* AgYSrSeS₂ (Cmcm): r2SCAN shifted to the HSE06 gap computed onset above band gap 0.28 eV, onset of direct absorption at 10 per μm 3.75 eV, direct absorption at 589 nm 0.00 per μm, efficiency of an ideal solar cell 0.5 μm thick by direct absorption 6.7 %
* Ga₂Fe₂S₅ (P3̄m1), -1.2% [112̄0] uniaxial strain: rVV10 (remark: not the ground state) density of states within about 0.2 eV of the Fermi level 0.806 states/eV per atom, spin polarisation near the Fermi level -61.91 %, largest spin moment on one atom 3.218 μB, energy relative to the unstrained cell 0.866 meV/atom, uniaxial stress, positive in tension -0.978 GPa
* AuRbO₂ (Cmcm): DFT-HSE06 density 5.898 g/cm³, mean distance to the nearest neighbour 2.201 Å, lattice constant a 4.805 Å, lattice constant b 12.29 Å, lattice constant c 5.997 Å, mean distance from Au to its 4 nearest neighbours 1.994 Å; vs experimental value: density 6.2 g/cm³ (KCuO2 type, X-ray diffraction), a = 4.56, b = 12.3, c = 5.96 Å (on the paper's own axes)
* zircon-type yttrium arsenate (I4₁/amd), V_As defect: r2SCAN with HSE06 band edges (remark: further charges may be stable) transition level above valence band (-3/-4) 4.31 eV, transition level below conduction band (-3/-4) 1.80 eV, transition level above valence band (-4/-5) 4.36 eV, transition level below conduction band (-4/-5) 1.75 eV
* NiGeSb (R3̄m): DFT-r2SCAN density 7.066 g/cm³, mean distance to the nearest neighbour 2.460 Å, lattice constant a 3.957 Å, lattice constant c 26.32 Å, mean distance from the Ge site to its 10 nearest neighbours 2.721 Å
* TiFeIr6 (P4/mmm): DFT-r2SCAN sizes of spin moments (with spin-orbit coupling, Fe) 3.25 μB
* Rb3GaCr2Cl9 (P-3m1): DFT-HSE06 computed band gap 0.00 eV
* Ba2ZnN2 (I4/mmm), interstitial N: r2SCAN with HSE06 band edges zero phonon line (hole capture at charge -1) 0.78 eV, relaxation energy (hole capture at charge -1) 0.38 eV, mean phonon energy (hole capture at charge -1) 79 meV, classical barrier to nonradiative capture (hole capture at charge -1) 0.10 eV
* CrXeF₆ (P2₁/c): r2SCAN+U+rVV10 shear modulus 8.7 GPa, Young's modulus 22.3 GPa, Poisson ratio 0.29, density 3.79 g/cm³, hydrostatic bulk modulus 15.8 GPa, universal anisotropy index 3.7
* amorphous Si56B25P10Li9 oxide: r2SCAN with HSE06's shift (remark: a learned potential made the glass) computed Tauc gap 7.84 eV, refractive index at 633 nm 1.462
* junction between HgCdS (Hg content 43.75%) and CdSSe (Se content 37.5%), strained to InP (001): HSE06 + SOC electron barrier from the first layer into the second 0.469 eV, hole barrier from the first layer into the second -0.001 eV, computed first layer's gap 1.268 eV, computed second layer's gap 1.736 eV
* PdRb₂S₂ (Cmc2₁): PET-OMat-S (machine-learned potential) (remark: without LO-TO splitting) highest zone-center phonon 306 cm⁻¹